First-principles data

Hf₄SnPbAs₆ (I4̄2m), keeping the Hf₄PbGeAs₆ lattice by GGA-PBEsol => lowest zone-centre optic mode frequency (negative when imaginary) 54.87 cm-1
TiMo₃B₄ (Pmm2) by r²SCAN => ρ 7.658 g/cm³, avg. NN distance rNN 2.082 angstrom, lattice parameter a 3.077 angstrom, b 3.168 angstrom, unit-cell edge length c 8.430 angstrom, average distance from the Mo site to its 7 nearest neighbors 2.356 angstrom
HfNbInAl (P4mm) by HSE06 => lowest zone-centre optic mode frequency (negative when imaginary) 94.59 cm-1
C₇H₃F₂P (P2₁/m) by PET-MAD-S 1.6+D3(BJ) (machine-learned potential) => shear modulus (VRH average) 3.93 GPa, VRH Young's modulus 10.06 GPa, Hill-averaged Poisson ratio 0.282
LaRu2As2 (I4/mmm) by r²SCAN => magnetization M 0.00 μB/atom
BaCaSe2 (R3m) by r2SCAN+rVV10 => formation energy -2.27 eV/atom
beta-Li₃TaO₄ (C2/c) by r²SCAN => Ta 5d PDOS per atom integrated over occupied states 2.4, occupied Ta 5d band center relative to the valence band maximum -3.28 eV, O 2p PDOS per atom integrated over occupied states 5.1, occupied O 2p band center relative to the valence band maximum -1.78 eV
Pu₂AsI₂ (P3̄m1) by r2SCAN+rVV10 => E above hull 0.0 meV per atom, energy of cohesion 4.11 eV/atom, ρ 8.12 g/cm³, ΔEf with SOC -1.398 eV/atom
ScPSe₄ (C2/m) by r2SCAN+rVV10 => phonon free energy at 50 K 34 meV per atom, phonon free energy at 100 K 29 meV per atom, phonon free energy at 200 K 9 meV per atom, phonon free energy at 298 K -22 meV per atom, phonon free energy at 600 K -159 meV per atom, phonon free energy at 1000 K -398 meV per atom
CoO(SO₄) (C2/c) by r2SCAN+U => E above hull 207 meV per atom, ρ 3.56 g/cm³
amorphous aluminum-oxygen (40 at.% Al and 60 at.% O), Tl at the Al position (Tl_{Al}), site-averaged, EF at VBM, referenced to hcp Tl and fcc Al by r²SCAN (remark: the same calculation in HSE06 failed its lab check; a learned potential made the glass) => E_form for charge state +1 6.89 eV, E_form for charge state 0 6.91 eV, E_form for charge state -1 9.25 eV, E_form for charge state -2 10.93 eV
SnIr₂Te₆ (C2/m) by r2SCAN+rVV10 => ⟨q_Bader⟩(Sn) 0.70 e, ⟨q_Bader⟩(Ir) -0.39 e, ⟨q_Bader⟩(Te) 0.01 e
Zr₅C₄N (Immm), neutral N-on-C antisite defect (N_{C}) (site 1 of 2), periodic cell with 30 atoms by r²SCAN => mean density of states in a window of roughly ±0.4 eV centred on EF 0.166 states/eV per atom
bixbyite Sc₂O₃, vacancy-mediated O self-diffusion, q = +2 by RPA+ on HSE06's orbitals (remark: not checked against measurements) => migration barrier for a second-nearest-neighbor hop of 2.74 Å 1.30 eV
Mg₃BN₃ (P4/mmm), external pressure of 10 GPa by GGA-PBEsol => average volume per atom 9.9 A^3/atom; vs lab value: Mg3BN3 (P63/mmc) at ambient pressure: volume = 12.46 Å³/atom (diffraction)
La₂IrSn (P2₁/m) by r²SCAN => average volume per atom 28.9 A^3/atom